Simulation summary

DFT (r2SCAN) run on CaZn6Ga6 (space group Immm) finished: interband ε2 at 0.5 eV = 174, interband ε2 at 0.75 eV = 135, interband ε2 at 1 eV = 106, interband ε2 at 1.25 eV = 69, interband ε2 at 1.5 eV = 48, interband ε2 at 2 eV = 30
DFT (r2SCAN) run on anorthite (CaAl2Si2O8) (space group P-1, No. 2) finished: E(VB) − E(VB−1) = 0.00 eV
r2SCAN with HSE06 band edges run on tetragonal double perovskite Sr2CaWO6, Sr-on-Ca antisite (Sr_Ca), in the growth that favours it most (remark: The perfect crystal gains by a distortion that a defect or a carrier set off in another calculation, so it is probably unstable at 0 K, and these numbers are for the undistorted form) finished: E_f(q = +1, EF = E_VBM) = -0.92 eV, E_f(q = 0, EF = E_VBM) = 0.34 eV
DFT (r2SCAN) run on Mn4Ni5Si3 (space group Amm2, No. 38) finished: average net Bader charge per Mn atom = 0.75 e, average net Bader charge per Ni atom = -0.58 e, average net Bader charge per Si atom = -0.03 e
DFT (r2SCAN) run on MnPt3Zn (space group C2/c, No. 15) finished: unscreened plasma frequency = 3.36 eV, RMS Fermi velocity = 3.63 ×10⁵ m/s, resistivity–mean free path product (ρλ) = 18.3 ×10⁻¹⁶ Ω m², smallest principal plasma frequency = 2.92 eV, Drude plasma energy (maximum over directions) = 3.94 eV, ρ0λ along the best axis = 14.4 ×10⁻¹⁶ Ω m²
hybrid DFT (HSE06) run on MnFe3 (space group Pm-3n) finished: atomic volume = 14 Å3/atom
r2SCAN + spin-orbit coupling run on Ruddlesden–Popper Cs2SnI2Cl2, conduction-band electrons finished: S (300 K, doping 1e+18 cm⁻³) = -431 μV/K, S (300 K, doping 1e+19 cm⁻³) = -234 μV/K, S (300 K, doping 1e+20 cm⁻³) = -65 μV/K, S (300 K, doping 1e+21 cm⁻³) = -30 μV/K
DFT (r2SCAN) run on zinc-blende ZnS (space group F-43m) finished: computed smallest direct gap = 2.70 eV; vs experimental value: band gap 3.8 eV (sphalerite, p-type)
DFT (r2SCAN) run on InAl2NP2 (space group P3m1), at 16 GPa finished: lattice constant a = 3.600 Å, cell parameter along the c axis = 8.802 Å, volumetric mass density = 4.113 g/cm³, avg. NN distance rNN = 2.089 Å, shortest P nearest-neighbour distance = 2.237 Å, distance from P to its farthest first-shell neighbor = 2.429 Å
r2SCAN+rVV10 with HSE06 band edges run on R-3 La4Ti3O12(0001)/C2/c Nb2O5(100) heterojunction finished: VBO (La4Ti3O12 − Nb2O5) = 0.74 eV, CBO (La4Ti3O12 − Nb2O5) = 1.13 eV
DFT (r2SCAN) run on B2 CoAl, isolated Ba solute atom (remark: it replaces Al; with a chemical potential of -1.07 eV for the replaced atom) finished: solution energy E_sol (elemental solute reference) = 7.12 eV
DFT (r2SCAN) run on Sr2ZnPN (space group P21/m) finished: zz component of the Zn electric-field-gradient tensor in its principal axis system = 15.5 ×10²¹ V/m², EFG asymmetry parameter η at the Zn site = 0.54, magnitude of e²qQ/h at the Zn site = 45.8 MHz, frequency of the uppermost Zn NQR line = 13.1 MHz, zz component of the P electric-field-gradient tensor in its principal axis system = 1.33 ×10²¹ V/m², EFG asymmetry parameter η at the P site = 0.74
r2SCAN+rVV10 run on KAl2GeAs (space group P2/m), (101) surface finished: surface energy per unit area = 0.6 J/m^2
HISS run on Pt4CuGa (space group C2/m, No. 12), (110)-oriented surface, 10.8 Å film finished: density of electronic states g(E) within roughly 0.2 eV on either side of the Fermi level = 0.320 states/eV per atom
r2SCAN+rVV10 run on Sr6Bi2AsP (space group P2_1/c, No. 14), (001)-oriented surface, terminated by half a plane of Sr2Bi2, with 2 Sr beneath, from the bulk band edges finished: VBM depth below vacuum = 3.8 eV
DFT (r2SCAN) run on Hf5Au10Zn3In2 (space group I4/mmm) finished: computed VBM–CBM gap = 0.0 eV
DFT (r2SCAN) run on Fe2Pt5Ni3 (space group P4/mmm, No. 123), (110)-oriented surface, 7.6 Å film finished: WF = 5.1 eV
DFT (r2SCAN) run on Cu15AuAl4 (space group P4/mmm, No. 123) finished: computed VBM–CBM gap = 0.0 eV
DFT (LDA) run on iridarsenite (IrAs2) finished: atomic volume = 17 Å3/atom; vs experimental value: volume 17.34 Å³/atom (diffraction)
r2SCAN+rVV10 run on Rb2KBP2 (space group C2/c, No. 15) finished: DOS effective mass md* of the conduction band = 1.2 m₀, Nc at 300 K = 3.3e+19 cm⁻³, energy separation to the next conduction band = 0.47 eV, mh* = 2.4 m₀, DOS effective mass m*_DOS (holes) = 2.9 m₀, 300 K effective density of valence-band states NV = 1.2e+20 cm⁻³
DFT (PBEsol) run on TiNb2Mo (space group Fm-3m, No. 225) (remark: without LO-TO splitting) finished: highest Γ-point phonon frequency = 239 cm-1
r2SCAN + spin-orbit coupling run on AuAsSe (space group Pca21) (remark: The undoped crystal's own electrons and holes change the coefficient by 10 μV/K or more up to 10¹⁹ per cm³ at 600 K and up to 10¹⁹ at 900 K, and the second set's often at heavier doping and lower temperature too. Those values, of which some even have their sign reversed, hang on the gap, and on giving electrons and holes the same relaxation time. r2SCAN usually makes a gap too narrow. HSE06 gives these bands a gap of 0.71 eV) finished: a-axis Seebeck coefficient αa (undoped, T = 300 K) = 145 μV/K, a-axis Seebeck coefficient αa (undoped, T = 600 K) = 149 μV/K, a-axis Seebeck coefficient αa (undoped, T = 900 K) = 158 μV/K, Sb (undoped, 300 K) = -110 μV/K, Sb (undoped, 600 K) = -121 μV/K, Sb (undoped, 900 K) = -143 μV/K
r2SCAN+rVV10 run on ReBr4 (space group C2/m, No. 12) finished: ΔHf = -0.4 eV atom⁻¹
DFT (r2SCAN) run on Fe2Ir (space group Cmcm, No. 63) finished: unsigned on-site spin magnetic moment (Ir, w/ SOC) = 0.92 μ_B, total spin moment (SOC included) = 6.99 μB per formula unit
r2SCAN+rVV10 run on Fm-3m Rh(100) on a P-3m1 HfSe2(0001) substrate finished: shortest distance across the interface = 2.42 Å, potential step due to the interface dipole = 0.10 eV
r2SCAN + spin-orbit coupling run on gypsum (CaSO4·2H2O), conduction-band electrons finished: S (900 K, doping 1e+18 cm⁻³) = -559 μV/K, S (900 K, doping 1e+19 cm⁻³) = -362 μV/K, S (900 K, doping 1e+20 cm⁻³) = -176 μV/K
MACE-MPA-0 (machine-learned potential) run on Pd2NiSn4 (space group C2/m, No. 12) finished: atomic volume = 21 Å3/atom
DFT (r2SCAN) run on CeTiGe (space group I4/mmm) (remark: metallic, and in good metals electrons carry most of the heat) finished: K/μ = 1.51, longitudinal acoustic velocity = 4.68 km/s, transverse wave speed cT = 2.77 km/s, average sound velocity = 3.07 km/s, Debye temperature TD = 322 K, minimum phonon thermal conductivity = 0.71 W/(m K)
r2SCAN+rVV10 run on Ca2SnSb4 (space group P-4m2, No. 115) finished: interband ε2 at 0.5 eV = 15, interband ε2 at 0.75 eV = 9.2, interband ε2 at 1 eV = 12, interband ε2 at 1.25 eV = 15, interband ε2 at 1.5 eV = 14, interband ε2 at 2 eV = 9.8
r2SCAN+rVV10 run on NaSCN·2H2O (space group C2/c, No. 15) finished: ∂Eg/∂p = 129 meV/GPa, computed dE_g/d ln V = -2.37 eV, computed rate of change of the minimum vertical gap with the natural logarithm of volume = -2.47 eV, bulk modulus = 18.5 GPa
DFT (r2SCAN) run on CeEuAu2 (space group P2_1/m, No. 11) finished: average net Bader charge per Ce atom = 1.46 e, average net Bader charge per Eu atom = 1.29 e, average net Bader charge per Au atom = -1.37 e
DFT (PBEsol) run on Ni3Al5 (space group Cmmm, No. 65) finished: ΔHf = -0.4 eV atom⁻¹